Computed values

NaPdNp2Se4 (Cmcm, No. 63); r2SCAN meta-GGA; cell volume per atom: 25.7 Å³/atom
Cs2PoBrCl5 (I4mm, No. 107); DFT (PBEsol); cell volume per atom: 33.2 Å³/atom
Mn2FeCo (Amm2, No. 38), -0.5% (001) biaxial strain; MEAM (force field); cell volume per atom: 11.8 Å³/atom
CSe2 (Pa-3, No. 205); DFT-LDA; cell volume per atom: 25.8 Å³/atom
Zr2Pt2InSb (I-42d); r2SCAN meta-GGA; cell volume per atom: 21.7 Å³/atom
Ni2Rh3Pt4 (C2/m, No. 12); r2SCAN meta-GGA; cell volume per atom: 13.9 Å³/atom
3R-MoSe2, uniaxially strained by -1.6% along [0001]; PET-MAD-S 1.6+D3(BJ) (machine-learned potential); cell volume per atom: 20.3 Å³/atom
ε-Ti2N (P42/mnm), +2.4% biaxial strain in the (100) plane; DFT-LDA; cell volume per atom: 12.1 Å³/atom [observed: unstrained Ti2N (P42/mnm): volume = 12.37 Å³/atom (diffraction)]